[r2SCAN+rVV10 with HSE06 band edges] Ag2GaAlSe4 (I-4), Al vacancy: (1+/0) charge transition level above the VBM = 0.27 eV, donor ionization energy (1+/0) = 1.62 eV
[r2SCAN meta-GGA] molybdenum iron boride (P4/mbm, No. 127): mean atomic volume = 10.5 Å³ per atom; vs measured: volume 10.60 Å³/atom (diffraction)
[r2SCAN+rVV10] YPSe₃S (P-1, No. 2): bulk modulus = 19 GPa
[r2SCAN meta-GGA] NbTiBa₂O₆ (I4₁/amd, No. 141): bulk modulus = 180 GPa
[r2SCAN+rVV10] Sc2Te3 (C2/m): C44 = 28.8 GPa, C55 = 30.1 GPa, C66 = 29.2 GPa, C15 = -6.0 GPa, C25 = 5.8 GPa, C35 = -0.2 GPa
[r2SCAN meta-GGA] Pt₉Pd₂V (P4/mmm, No. 123): first-neighbor distance r(Pt–Pt) = 2.72 Å, first-neighbor distance r(V–Pt) = 2.72 Å, first-neighbor distance r(Pd–Pt) = 2.76 Å
[HSE06 hybrid DFT] two-layer pseudowollastonite (calcium metasilicate) (C2/c, No. 15), -1.2% uniaxial strain along [001]: theoretical smallest valence-to-conduction band gap at the same k-point = 6.626 eV
[r2SCAN+rVV10] film of tetragonal ZnSiAs₂(110) on monoclinic HgCdO₂(11-1): work of separation W_sep = 1.31 J m-2, minimum interfacial distance = 1.58 Å, interface dipole = 0.329 eV